First-principles data

r2SCAN+rVV10 predicts that meridianiite-type MgCrO4·11H2O has an avg. Bader charge (Mg) of 1.78 e, an avg. Bader charge (Cr) of 2.19 e, an avg. Bader charge (O) of -1.20 e and an avg. Bader charge (H) of 0.64 e.

r2SCAN+U predicts that Mg2 Ni1 O8 Ta2 (C2/c, monoclinic) (remark: the magnetic order is undecided) has a total magnetic moment per atom of 0.15 μB/atom.

r²SCAN gives Ba2AuAg3Ge4 (P-4m2) (at 6 GPa) a unit cell dimension a of 4.497 Å, a c-axis length of 10.56 Å, a density of 8.442 g/cm³, a mean nearest-neighbor separation of 2.767 Å, a shortest Au–neighbor distance in the first coordination shell of 2.620 Å and a longest Au bond length in the first coordination shell of 2.620 Å.

r²SCAN gives Br4 Cs2 I2 Mg1 Sr1 (I4/mmm, tetragonal) a lowest Γ-point phonon frequency excluding acoustic modes (imaginary reported as negative) of -26.32 1/cm, a mean clamped-ion dielectric constant of 3.034, a n_avg (long-wavelength limit, mean over directions) of 1.742 and a birefringence (ne − no) of 0.029.

rVV10 gives Se6 Sn1 Ta1 Ti1 (P3m1, trigonal) a N(E) within ~0.4 eV of EF of 0.395 states/eV per atom.

r²SCAN gives F6 Ga2 Si1 (Pnnm, orthorhombic) an electron DOS mass mde of 1.5 mₑ, an effective DOS Nc (T = 300 K) of 4.6e+19 cm^-3, an energy difference between the first and second conduction bands of 0.00 eV, a hole effective mass of 4.6 mₑ, a m*_DOS,h of 8.0 mₑ and an effective density of states in the valence band at 300 K of 5.7e+20 cm^-3.

r2SCAN+rVV10 shifted to the HSE06 gap predicts that VOF3 (Pna21) has a long-wavelength index of refraction of 1.82, an optical dielectric constant of 3.31, a refractive index n (λ = 589 nm) of 1.86, a long-wavelength Δn of 0.045, a refractive-index anisotropy at 589 nm of 0.050 and an Abbe no. of 29.

r²SCAN gives Cu3 Mn1 Pd2 (Fddd, orthorhombic) a theoretical E_gap of 0.00 eV.

GGA-PBEsol predicts that Pt (Fm-3m) has an aggregate shear-wave velocity VS of 1.766 km s⁻¹ and a θD^el of 240.9 K. When it is measured, the transverse speed of sound is 1.67 km/s (298 K) and the Debye temperature is 229 K.

GGA-PBEsol gives Ag1 Au1 Co1 Ni1 Sn4 (Cm, monoclinic) a longitudinal sound velocity vl (polycrystalline) of 4.097 km s⁻¹, an aggregate shear-wave velocity VS of 2.051 km s⁻¹ and a θD^el of 256.1 K.

r²SCAN predicts that a neutral Ba vacancy in cubic BaZrO3 (Pm-3m) (Ba-rich) has a defect formation energy without geometry optimisation of 10.43 eV and a net magnetic moment change Δμ of 1.9 Bohr magnetons.

r2SCAN+rVV10 predicts that C14H18BrNOS (P21, monoclinic) has a dE_g/dP of -104 meV/GPa, a theoretical band gap volume deformation potential of 1.11 eV, a theoretical volume deformation potential of the minimum direct band gap of 1.07 eV and a bulk modulus (K) of 10.6 GPa.

GW (G₀W₀@HSE06) gives SrZnSbF (P4/nmm) a quasiparticle residue at the top of the valence band of 0.79 and a Z_CBM of 0.80.

r²SCAN gives Ca2 In1 O6 Rh1 (P21/c, monoclinic) a zz component of the Ca electric-field-gradient tensor in its principal axis system of -2.92 ×10²¹ V/m², an EFG asymmetry (Ca) of 0.61, an absolute value of the nuclear quadrupole coupling constant of calcium of 2.88 MHz, a highest NQR transition frequency for Ca of 0.592 MHz, a zz component of the In electric-field-gradient tensor in its principal axis system of 6.05 ×10²¹ V/m² and an EFG asymmetry (In) of 0.78.

HSE predicts that Al3 Ti4 (P6/mmm, hexagonal) ([1-100], [0001] shear strain component = +1.5%) has a theoretical E_gap of 0.00 eV.

r²SCAN predicts that N2 O1 Sr1 W1 (P1, triclinic) has an occupation n_5d per W atom of 3.4, a centre of gravity of the occupied W 5d states with respect to the top of the valence band of -4.54 eV, an occupation n_2p per O atom of 5.1, a centre of gravity of the occupied O 2p states with respect to the top of the valence band of -3.54 eV, an occupation n_2p per N atom of 4.2 and a centre of gravity of the occupied N 2p states with respect to the top of the valence band of -3.04 eV.

r²SCAN gives Ti2Ta2In (R-3m) a formation energy from the elements of -0.02 eV atom⁻¹.

r²SCAN predicts that Mn2Co4Ga2C (I4/mmm) has a C11 of 298 GPa, a C12 of 147 GPa, a C13 of 150 GPa, a C33 of 310 GPa, a C44 of 106 GPa and a C66 of 136 GPa.

HSE gives C54-TiSi2(311)/Si(111) interface with In substituted for Si (1.3×10¹⁴ cm⁻²) (remark: an idealized interface; the same calculation in r2SCAN failed its lab check) a dopant-induced shift of the electron Schottky barrier of 0.08 eV.

GGA-PBEsol gives Ag1 Cs2 Li1 O4 Th1 (Cm, monoclinic) an effective mass of electrons of 0.65 mₑ.

r2SCAN, at 300 K with vibrations predicts that L12 Fe3Ga (Pm-3m) has an equilibrium volume at 300 K (r2SCAN + phonons) of 12.23 Å^3/atom. In the lab, it shows a volume of 12.67 Å³/atom (diffraction).

r²SCAN gives Au1 K1 Na2 O2 (Pnnm, orthorhombic) a cell volume per atom of 17.9 Å^3/atom. In experiments on it, the volume is 18.71 Å³/atom (diffraction).

r2SCAN+U predicts that Ni1 O5 Te2 (Pnma, orthorhombic) has a Ni-site μ_spin magnitude (incl. SOC) of 1.70 Bohr magnetons.

HSE gives a vacancy of Si next to interstitial F in zinc-blende SiGe (F-43m) (an ordered alloy) (remark: v_Si–F_i(-1) can rearrange into a lower defect; v_Si–F_i(-2) can rearrange into a lower defect) a (−2/−1) level relative to the valence band maximum of 1.03 eV and a (−2/−1) level's depth below the conduction band minimum of 0.07 eV.